Simulation summary

PBEsol+DMFT run on MgNi2Si2 [I4/mmm] finished: Sommerfeld coefficient γ = 6.075 mJ/(mol K²)
PBEsol+DMFT run on Co2SiGe2 [P-3m1] finished: Sommerfeld coefficient γ = 6.705 mJ/(mol K²)
PBEsol+DMFT run on PtNi₂Ga [#119] finished: Sommerfeld coefficient γ = 15.484 mJ/(mol K²)
PBEsol+DMFT run on MnSi (manganese monosilicide) [#221] finished: Sommerfeld coefficient γ = 6.276 mJ/(mol K²) [experiment: MnSi (P213): Sommerfeld coefficient = 36.4 mJ/(mol K²) (heat capacity)]
PBEsol+DMFT run on Co₅Pd [#164] finished: Sommerfeld coefficient γ = 111.06 mJ/(mol K²)
PBEsol+DMFT run on D019 trititanium aluminide (Ti3Al) finished: Sommerfeld coefficient γ = 7.792 mJ/(mol K²)
PBEsol+DMFT run on NiAlP(110) surface [#216], 3.8 Å thick film finished: Sommerfeld coefficient γ = 1.968 mJ/(mol K²)
PBEsol+DMFT run on Pt₂NiPdS₈ [#2] finished: Sommerfeld coefficient γ = 11.15 mJ/(mol K²)
PBEsol+DMFT run on Rh4NiAu [P4/mmm] finished: Sommerfeld coefficient γ = 30.078 mJ/(mol K²)
PBEsol+DMFT run on ordered Ba₀.₅Ca₀.₅NbB₄ [#71] finished: Sommerfeld coefficient γ = 5.376 mJ/(mol K²)
PBEsol+DMFT run on LaCoGe₃ [#107] finished: Sommerfeld coefficient γ = 4.785 mJ/(mol K²) [experiment: Sommerfeld coefficient = 4.4 mJ/(mol K²)]
PBEsol+DMFT run on Sr₈Ir₄CoPd₃ [#160] finished: Sommerfeld coefficient γ = 158.75 mJ/(mol K²)